Calculated properties

According to r2SCAN+U, the barium nickel fluoride BaNiF₅ [Immm, orthorhombic] has an atomic volume of 13.4 Å³ per atom.

At the r2SCAN+U level, the rubidium chromium fluoride RbCrF₄ [C2/c, monoclinic] shows an atomic volume of 14.8 Å³ per atom.

According to r2SCAN meta-GGA, LiAl₃SiB₂O₁₀ [P2₁, monoclinic] has an atomic volume of 7.9 Å³ per atom.

At the r2SCAN+rVV10 level, NH₄VO₃ [Pbcm, orthorhombic] shows an atomic volume of 9.0 Å³ per atom.

At the HSE06 hybrid DFT level, the cesium gold magnesium telluride CsAuMgTe₂ [Cmme, orthorhombic] (+3% biaxial strain in the (010) plane) shows an atomic volume of 38.3 Å³ per atom.

At the r2SCAN+rVV10 level, intermetallic ZrCo₂In [Immm, orthorhombic] shows an atomic volume of 15.1 Å³ per atom.

According to r2SCAN+D3(BJ), Zr2TiTe2 [Cmcm] has an atomic volume of 24.3 Å³ per atom.

According to r2SCAN+rVV10, Sn₃TeS₂ [Immm, orthorhombic] has an atomic volume of 26.6 Å³ per atom.

According to B3LYP, Cu3VS3Se [R3m] (+0.75% uniaxial strain along [11-20]) has an atomic volume of 22.3 Å³ per atom.

At the r2SCAN meta-GGA level, Y3Mg4S8 [C2/m] shows an atomic volume of 20.8 Å³ per atom.

At the r2SCAN+U level, CsVP₂O₇ [P2₁/c, monoclinic] shows an atomic volume of 14.3 Å³ per atom. Experimentally, it has a volume of 14.11 Å³/atom (diffraction).

At the r2SCAN meta-GGA level, HfZr₂CoRh₂Al₃ [Amm2, orthorhombic] shows an atomic volume of 16.5 Å³ per atom.